[r2SCAN meta-GGA] Hg2BF4 (P-3m1): volume per atom = 20.3 A^3/atom
[HSE06@PBE] Mg4H2O5 (P-3m1), freestanding sheet, 2 layers: calculated minimum direct band gap = 4.169 eV
[r2SCAN, for the best-conducting or the mean polarisation] SrSnP (P4/nmm) (remark: above a zero of ε1 at 1.22 eV that is too damped to count): first plasmon energy Ep (best-conducting or mean polarisation) = 12.59 eV
[DFT (PBEsol)] ordered Nb0.25Ta0.75 (P4/mmm) (remark: without LO-TO splitting): ω_max(Γ) = 195 cm⁻¹
[DFT (PBEsol)] MgAlSiN3 (Cc): volume per atom = 10.6 A^3/atom
[MS2] RbO3Cl (R3m): directionally averaged hole effective mass (harmonic mean) = 3.685 mₑ
[DFT (PBE)] PtCu5 (C2/m), (010) surface, 11.8 Å film: vacuum work function = 4.49 eV
[r2SCAN meta-GGA] CsLiCl2 (P4/nmm): electronic part of the relative permittivity (εel) = 2.58
[HSE06 hybrid DFT] Ge2(OH)Br (Cm): calculated Eg = 0.98 eV
[DFT (PBEsol)] PdTlPb (F-43m): density = 11.87 g/cm^3, Fermi-level density of states = 0.41 per eV per atom
[PET-OMat-S (machine-learned potential)] Y3In2N5(11-20) (R-3m), 3.4 Å film: surface energy γ = 1.37 J/m²
[DFT (PBEsol)] AuAg2Pd (P-6m2), on the lattice of AuAg2In: room-temperature resistivity = 5.6 μΩ-cm
[DFT (PBEsol)] EuOCl (P4/nmm): f → unoccupied band transition energy within Hubbard-I = 8.0 eV
[r2SCAN meta-GGA] YNi4B (Imma): magnetic moment = 0.00 μ_B/atom
[r2SCAN meta-GGA] W2Re5SiB2 (P4/mbm): density = 17.57 g/cm^3, cohesive energy = 7.27 eV atom⁻¹, Fermi-level density of states = 0.52 per eV per atom
[DFT (PBE)] Rb8EuTe5 (I-4): enthalpy of formation = -1.04 eV atom⁻¹
[r2SCAN+U] Fe2O3 (Cmce): magnetic polarization J = 0.00 T, energy change from FM to the most stable non-FM ordering = -274 meV per magnetic atom [experiment: Fe2O3 (maghemite): saturation magnetisation 0.535 T]
[r2SCAN+rVV10] Tl2MgS2 (P-3m1): enthalpy of formation = -0.90 eV atom⁻¹
[DFT (PBEsol)] Al3P2As (P3m1): second-order elastic constant C13 = 43.71 GPa, second-order elastic constant C33 = 157.7 GPa, second-order elastic constant C44 = 38.36 GPa, isotropic Poisson ratio (VRH) = 0.274, Vickers hardness (empirical model) = 6.584 GPa, polycrystalline longitudinal elastic wave velocity vl = 7.022 km s⁻¹
[r2SCAN meta-GGA] c-Si: volume per atom = 20.1 A^3/atom [experiment: volume 20.02 Å³/atom (300 K, diffraction)]
[r2SCAN meta-GGA] β-MoGe2 (I4/mmm): density = 8.88 g/cm^3, cohesive energy = 4.56 eV atom⁻¹, Fermi-level density of states = 0.12 per eV per atom [experiment: density 8.91 g/cm³ (β, MoSi2 type, calculated from X-ray cell)]
[DFT (PBE)] L10 FePd, no spin: average DOS within approximately ±0.4 eV of the Fermi level = 2.198 states/eV per atom
[HSE06 hybrid DFT] KZrSe2F (P21/m): calculated minimum direct band gap = 1.93 eV
[r2SCAN+rVV10] PtTe (R-3m), freestanding sheet, 2 layers: cleavage energy Ecl = 0.66 J/m²
[r2SCAN+rVV10] Cs2GeSbAs (Ima2): density = 4.46 g/cm^3, ΔE vs. competing phases = 31 meV/atom, cohesive energy = 2.80 eV atom⁻¹
[r2SCAN+rVV10] Rb2CuMnCl6 (P4/mbm): density = 3.47 g/cm^3, cohesive energy = 3.43 eV atom⁻¹, Fermi-level density of states = 0.064 per eV per atom
[DFT (PBE)] β-Fe2O(PO4) (I41/amd): shear modulus G = 56 GPa, Young's modulus of elasticity = 150 GPa
[HSE06 hybrid DFT] Cs6HTe2F (Fm-3m): calculated minimum direct band gap = 3.18 eV
[HSE06 hybrid DFT] KCuCl2 (C2/m): calculated Eg = 4.44 eV
[WC] Cu2InAlO4 (P-1), Ge(Al) defect, 1 in 4 (remark: doubtful: it includes the strain energy of another functional's geometry): ΔE_sub = 4.66 eV
[DFT (PBE)] arsenopyrite FeAsS: density = 6.24 g/cm^3, ΔE vs. competing phases = -63 meV/atom, cohesive energy = 4.11 eV atom⁻¹ [experiment: density 6.162 g/cm³ (arsenopyrite, X-ray density)]
[r2SCAN+U fit to orders, mean field] Fe2F5 (C2), transition: Curie: TC^MFA (total-energy mapping) = 159 K